Simulation summary

According to r2SCAN+U and HSE06, CoZnCaF$_6$ (P-31c) has an ε$_{inf}$ of 2.17, an ionic contribution to the dielectric constant of 4.40, a refraction index of 1.47, a birefringence of 0.036, a R (below E$_g$) of 0.036 and an electronic polarizability of 7.83 Å³ per formula unit. At the DFT (r2SCAN) level, pyrite FeS2 (Pa-3) shows an ε$_{inf}$ of 15.1, an ionic contribution to the dielectric constant of 3.36, a refraction index of 3.88, a birefringence of 0.000, a R (below E$_g$) of 0.349 and an electronic polarizability of 7.76 Å³ per formula unit. In experiments on FeS2 (Pa-3), the electronic permittivity is 21.32 (infrared reflectivity oscillator fit) and the refractive index is 2.6 (at 550 nm). According to DFT (r2SCAN), V$_2$CaK$_2$O$_7$ (P-1) has an ε$_{inf}$ of 3.01, an ionic contribution to the dielectric constant of 4.66, a refraction index of 1.74, a birefringence of 0.026, a R (below E$_g$) of 0.072 and an electronic polarizability of 18.5 Å³ per formula unit. At the r2SCAN and r2SCAN+rVV10 level, monoclinic C₁₀H₁₀LiNO₃ (C2) shows an ε$_{inf}$ of 2.90, an ionic contribution to the dielectric constant of 0.83, a refraction index of 1.70, a birefringence of 0.235, a R (below E$_g$) of 0.068 and an electronic polarizability of 21.0 Å³ per formula unit. At the DFT (r2SCAN) level, NaNdO2 (I41/amd) shows an ε$_{inf}$ of 3.66, an ionic contribution to the dielectric constant of 15.1, a refraction index of 1.91, a birefringence of 0.015, a R (below E$_g$) of 0.098 and an electronic polarizability of 6.92 Å³ per formula unit. At the DFT (r2SCAN) level, orthorhombic dicalcium silicide (Pnma) shows an ε$_{inf}$ of 12.6, an ionic contribution to the dielectric constant of 12.2, a refraction index of 3.55, a birefringence of 0.159, a R (below E$_g$) of 0.314 and an electronic polarizability of 15.7 Å³ per formula unit. Experimentally, Ca2Si (Pnma) has a refractive index of 3.53 (film, transmission and reflection spectra). At the DFT (r2SCAN) level, zinc tantalate (P321) shows an ε$_{inf}$ of 5.19, an ionic contribution to the dielectric constant of 35.1, a refraction index of 2.28, a birefringence of 0.127, a R (below E$_g$) of 0.152 and an electronic polarizability of 13.9 Å³ per formula unit. At the hybrid DFT (HSE06) level, lead monotelluride (P6$_3$/mmc) shows an ε$_{inf}$ of 17.3, a refraction index of 4.16, a birefringence of 0.530, a R (below E$_g$) of 0.375 and an electronic polarizability of 14.0 Å³ per formula unit. When PbTe (Fm-3m) is measured, the electronic permittivity is 31.8 and the refractive index is 5.5 (at 10600 nm, 298 K). At the DFT (r2SCAN) level, BaZnSiO4 (P63) shows an ε$_{inf}$ of 3.01, a refraction index of 1.74, a birefringence of 0.015, a R (below E$_g$) of 0.072, an electronic polarizability of 9.99 Å³ per formula unit and a highest infrared-active longitudinal optical mode frequency of 989 cm^-1. At the hybrid DFT (HSE06) level, platinum(IV) selenide (Pbca) shows an ε$_{inf}$ of 9.77, a refraction index of 3.13, a birefringence of 0.970, a R (below E$_g$) of 0.266 and an electronic polarizability of 12.2 Å³ per formula unit. At the hybrid DFT (HSE06) level, Cu$_2$La$_2$O$_2$TeS (P4mm) shows an ε$_{inf}$ of 6.63, a refraction index of 2.57, a birefringence of 0.179, a R (below E$_g$) of 0.194 and an electronic polarizability of 23.3 Å³ per formula unit. At the r2SCAN+rVV10 and PBEsol+U level, BiMnCs (P4/nmm) shows an ε$_{inf}$ of 9.94, an ionic contribution to the dielectric constant of 2.85, a refraction index of 3.15, a birefringence of 0.712, a R (below E$_g$) of 0.269 and an electronic polarizability of 18.8 Å³ per formula unit. According to DFT (r2SCAN), Cu2In2SiS6 (Cc) has an ε$_{inf}$ of 7.32, an ionic contribution to the dielectric constant of 4.69, a refraction index of 2.71, a birefringence of 0.079, a R (below E$_g$) of 0.212 and an electronic polarizability of 37.0 Å³ per formula unit. At the r2SCAN+rVV10 and PBEsol level, HgGdCsSe$_3$ (Cmcm) shows an ε$_{inf}$ of 6.51, an ionic contribution to the dielectric constant of 6.82, a refraction index of 2.55, a birefringence of 0.530, a R (below E$_g$) of 0.191 and an electronic polarizability of 29.0 Å³ per formula unit. According to DFT (r2SCAN), CaBa$_3$Ge$_2$O$_8$ (P-3m1) (remark: has imaginary modes) has an ε$_{inf}$ of 3.42, a refraction index of 1.85, a birefringence of 0.074, a R (below E$_g$) of 0.089, an electronic polarizability of 24.0 Å³ per formula unit and a highest infrared-active longitudinal optical mode frequency of 876 cm^-1. At the DFT (r2SCAN) level, magnesium silver antimonide (I-4c2) shows an ε$_{inf}$ of 20.8, an ionic contribution to the dielectric constant of 10.9, a refraction index of 4.56, a birefringence of 0.023, a R (below E$_g$) of 0.410 and an electronic polarizability of 13.9 Å³ per formula unit.